DFT results

GGA-PBEsol gives HfZrZnGa (No. 119) (remark: without LO-TO splitting) a highest Γ-point phonon frequency of 211 cm⁻¹. r2SCAN+rVV10 predicts that SbAsTe<sub>3</sub> (No. 12) (remark: without LO-TO splitting) has a highest Γ-point phonon frequency of 193 cm⁻¹. r²SCAN predicts that MoO<sub>3</sub> (No. 2) (remark: without LO-TO splitting) has a highest Γ-point phonon frequency of 1027 cm⁻¹. Experimentally, MoO3 (orthorhombic alpha, Pnma) has a highest zone-centre phonon of 996 cm⁻¹ (300 K, micro-Raman). HSE06 predicts that CdMnS<sub>2</sub> (No. 25) (remark: not the ground state; without LO-TO splitting) has a highest Γ-point phonon frequency of 319 cm⁻¹. r²SCAN gives Pd<sub>8</sub>In<sub>2</sub>Se (No. 123) (remark: without LO-TO splitting) a highest Γ-point phonon frequency of 205 cm⁻¹. r2SCAN+U predicts that Ti<sub>2</sub>V(PO<sub>4</sub>)<sub>3</sub> (No. 167) (remark: has imaginary modes; without LO-TO splitting) has a highest Γ-point phonon frequency of 1075 cm⁻¹. r²SCAN predicts that CaAl<sub>4</sub>O<sub>7</sub> (No. 15) (remark: without LO-TO splitting) has a highest Γ-point phonon frequency of 945 cm⁻¹. r²SCAN predicts that Gd<sub>4</sub>Zr<sub>3</sub>O<sub>12</sub> (No. 1) (remark: without LO-TO splitting) has a highest Γ-point phonon frequency of 701 cm⁻¹. r2SCAN+U predicts that Ni<sub>15</sub>Ti<sub>4</sub>O<sub>24</sub> (No. 164) (remark: without LO-TO splitting) has a highest Γ-point phonon frequency of 792 cm⁻¹. PET-OMat-S (machine-learned potential) predicts that VPd3 (P63/mmc) (remark: without LO-TO splitting) has a highest Γ-point phonon frequency of 223 cm⁻¹. r2SCAN+rVV10 gives In2S3 (Cm) (remark: without LO-TO splitting) a highest Γ-point phonon frequency of 298 cm⁻¹. Experimentally, In2S3 (beta, I41/amd) has a highest zone-centre phonon of 368 cm⁻¹ (300 K, Raman). LDA gives Sb<sub>2</sub>S<sub>2</sub>Se (No. 166) (at 1.5 GPa) (remark: without LO-TO splitting) a highest Γ-point phonon frequency of 282 cm⁻¹.